DFT results

[r2SCAN meta-GGA] Ca₂Pt₂Ge₃ (Cmcm): cell volume per atom = 19.5 Å^3/atom
[r2SCAN+rVV10] CaAg₂Si₂ (I4/mmm), (100) biaxial strain, ε = +1.2%: cell volume per atom = 19.1 Å^3/atom
[r2SCAN+U+rVV10] RbTl₂WCl₈ (P2/m): cell volume per atom = 30.1 Å^3/atom
[DFT (PBEsol)] Mg₇Sn (Fm3̄m), (001) biaxial strain, ε = +2%: cell volume per atom = 22.9 Å^3/atom
[r2SCAN meta-GGA] two-layer pseudowollastonite (calcium metasilicate): cell volume per atom = 13.2 Å^3/atom; vs experiment: volume 13.27 Å³/atom (diffraction)
[r2SCAN+rVV10] AuSiTe (Pnma): cell volume per atom = 25.9 Å^3/atom
[DFT (PBEsol)] Mg₃Sc₄Ta (P4/mmm): cell volume per atom = 21.9 Å^3/atom
[DFT (PBEsol)] Ag₂LiAsTe₄ (I4̄): cell volume per atom = 29.9 Å^3/atom
[DFT-LDA] CaF2-type nickel disilicide, (110) biaxial strain, ε = +1.5%: cell volume per atom = 13.0 Å^3/atom; vs experiment: unstrained NiSi2 (Fm-3m): volume 13.17 Å³/atom (diffraction)
[r2SCAN meta-GGA] Ag6Au3Sn (P21/m): cell volume per atom = 18.0 Å^3/atom
[r2SCAN+D3(BJ)] C₂₀H₂₀F₆O₄PS₁₂ (P1̄), under 1.5 GPa: cell volume per atom = 10.8 Å^3/atom; vs experiment: C20H20F6O4PS12 (P-1) at ambient pressure: volume 12.20 Å³/atom (293 K, diffraction)
[r2SCAN+U+rVV10] Rb₂TlTiCl₆ (Pmmn): cell volume per atom = 31.9 Å^3/atom